Simulation summary

Within r²SCAN, magnesium selenate [Cmmm] is found to have a density of 4.64 g/cm³, an energy above competing phases of 262 meV/atom and a cohesive energy of 3.91 eV/atom. cinnabar (HgS) [P3221] was studied in r²SCAN+rVV10, where its density equals 8.11 g/cm³, its energy above competing phases equals -158 meV/atom and its cohesive energy equals 2.15 eV/atom. As measured, it has a density of 8.187 g/cm³ (α (cinnabar)). As measured, HgS (phase not stated) has a cohesive energy of 398.3 kJ/mol (enthalpy of atomisation at 298.15 K). Within a learned potential, on a structure that the potential relaxed and DFT didn't, CaY₂ZrO₆ [R3] is found to have a volume by a learned potential, on a structure that it relaxed and DFT didn't of 13.92 Å³ per atom, a formation energy by a learned potential, on a structure that it relaxed and DFT didn't of -3.784 eV per atom and an energy above rivals by a learned potential, on a structure that it relaxed and DFT didn't of 45 meV per atom. Within r²SCAN, cesium metaarsenite [Pc] is found to have a volume of 23 Å³/atom. copper(I) chloride [I-4] was studied in r²SCAN+rVV10, where its net moment equals 0.0 μB/atom. Within PBEsol, Co₃RuAl₄ [Im-3m] is found to have a volume of 12 Å³/atom. Within a fit to the RPA's screening (on r²SCAN's bands), BaH2TeO2F4 [Pmn21] is found to have an inverse range of the screening of 1.35 Å⁻¹. OsAsTe [P2₁/c] was studied in r²SCAN, where its static permittivity equals 24. Within WC, cubic cadmium fluoride (at 9 GPa) is found to have a calculated smallest direct gap of 3.471 eV. Measurements on CdF2 (Fm-3m) at ambient pressure find a smallest direct gap of 8.4 eV. Within r²SCAN, vlasovite (Na₂ZrSi₄O₁₁) [C2/c] is found to have a density of 2.99 g/cm³, an energy above competing phases of -5 meV/atom and a cohesive energy of 6.22 eV/atom. Measurements on it find a density of 2.97 g/cm³ (vlasovite, natural mineral, specific gravity). Within PBEsol, L12 Pt₃In [Pm-3m] is found to have a density of states within about 0.2 eV of the Fermi level of 0.741 states/eV per atom, a mean Fermi velocity of 3.963 10⁵ m/s, a Drude plasma energy (mean over directions) of 4.936 eV and a resistivity times mean free path, ρλ (mean over directions) of 9.453 10⁻¹⁶ Ω m². Within r²SCAN, PdSn₂ [Fm-3m] is found to have an energy of formation of -0.3 eV/atom. Experimentally, PdSn2 (I41/acd) has a formation enthalpy of -150 kJ/mol, or -0.518 eV per atom (at 300 K, by direct drop calorimetry).